DFT results

[r2SCAN] alpha-quartz-type boron arsenate: shear elastic modulus = 65.7 GPa, Young's modulus of elasticity = 157 GPa, Poisson's coefficient ν = 0.20, calculated density = 4.00 g cm⁻³, bulk modulus (K) = 85.3 GPa, elastic anisotropy index Aᵁ = 0.37 [lab value: density = 4.004 g/cm³ (high-pressure trigonal, quartz type, calculated from X-ray cell); BAsO4 (I-4): bulk modulus = 49 GPa (powder, high-pressure X-ray diffraction)]